{"formula": "Ba2CaAl2As4", "sg": "C2/m", "case": "calcium-on-barium antisite, in the growth that favours it most", "xc": "r2SCAN+rVV10 with HSE06 band edges", "charge-state 0 formation energy (EF at the VB maximum) [eV]": 0.39}
{"formula": "germanium disulphide", "sg": "I-42d", "xc": "r²SCAN", "electron occupation of the 4s subshell per germanium atom": 1.2, "centroid of the occupied Ge 4s PDOS (E_VBM = 0) [eV]": -9.75, "electron occupation of the 4p subshell per germanium atom": 2.2, "electron occupation of the 3p subshell per sulfur atom": 4.5, "centroid of the occupied S 3p PDOS (E_VBM = 0) [eV]": -2.04}
{"formula": "VCoNi2", "sg": "P4/mmm", "xc": "r²SCAN", "reflectance at a wavelength of 450 nm [%]": 69, "reflectance at a wavelength of 550 nm [%]": 67, "reflectance at a wavelength of 633 nm [%]": 68, "reflectance at a wavelength of 650 nm [%]": 68}
{"formula": "RbAg2AuS2", "sg": "C2/m", "xc": "r2SCAN+D3(BJ)", "theoretical electronic band gap [eV]": 2.1}
{"formula": "ordered Sr0.5Ca0.5O", "sg": "R-3m", "case": "-1.5% biaxial strain in the (11-20) plane", "xc": "PET-OMat-S (machine-learned potential)", "volume [Å^3/atom]": 16}
{"formula": "Ce3Si6N11", "sg": "P4bm", "xc": "r2SCAN shifted to the HSE06 gap", "ordinary index no at 589 nm (E ⊥ c)": 2.12, "index of refraction along c at a wavelength of 589 nm": 2.04}
{"formula": "D022 TaAl3", "sg": "I4/mmm", "xc": "LAK", "volume [Å^3/atom]": 16, "expt.": "volume 15.75 Å³/atom (293 K, diffraction)"}
{"formula": "ZrSSe", "sg": "P3m1", "case": "at 4.5 GPa", "xc": "GFN1-xTB (tight binding)", "remark": "doubtful: it relaxed to a cell whose proportions differ from the given one's by over 8%", "theoretical electronic band gap [eV]": 0.1, "expt.": "ZrSSe (P-3m1): band gap 1.46 eV (single crystal, n-type, approximate)"}
{"formula": "SrS4O13", "sg": "C2/c", "xc": "r²SCAN", "electron–LO-phonon coupling constant αe": 4.42, "electron polaron binding energy Ep [meV]": 214, "electron polaron mass [m_0]": 2.3, "Fröhlich polaron coupling constant for holes": 20.3, "average longitudinal optical (LO) phonon energy [meV]": 46}
{"formula": "ordered Ba0.5Sr0.25Ca0.25", "sg": "P4/mmm", "case": "yttrium replacing strontium, 1 in 8", "xc": "rMS-RPBEl", "average DOS within approximately ±0.4 eV of the Fermi level [states/eV per atom]": 1.527}
{"formula": "Y2Sc2BiP", "sg": "I4mm", "xc": "r²SCAN", "electron occupation of the 4d subshell per yttrium atom": 2.2, "barycentre of the filled part of the Y 4d band referenced to the Fermi energy [eV]": -1.87, "electron occupation of the 3d subshell per scandium atom": 1.9, "barycentre of the filled part of the Sc 3d band referenced to the Fermi energy [eV]": -1.44, "electron occupation of the 6s subshell per bismuth atom": 1.6, "barycentre of the filled part of the Bi 6s band referenced to the Fermi energy [eV]": -11.58}
{"formula": "PaPt3", "sg": "Pm-3m", "xc": "r²SCAN", "formation energy [eV/atom]": -0.9}
{"formula": "NdCu3Fe4O12", "sg": "Im-3", "case": "(110) surface", "xc": "r2SCAN+U", "remark": "may be polar", "specific surface energy [J/m^2]": 1.4}
{"formula": "TaMo5", "sg": "P2/m", "case": "-2% uniaxial strain along [100]", "xc": "r²SCAN", "volume [Å^3/atom]": 16}
{"formula": "LaMg5Pd2", "sg": "Immm", "xc": "r²SCAN", "La 5d PDOS at EF (states/eV/La atom)": 1.30, "La 4f PDOS at EF (states/eV/La atom)": 0.12, "Pd 4d PDOS at EF (states/eV/Pd atom)": 0.13}
{"formula": "Sc6RhO12", "sg": "R-3", "xc": "r²SCAN", "electron effective mass in the ab plane [m_0]": 11, "me* along c [m_0]": 16}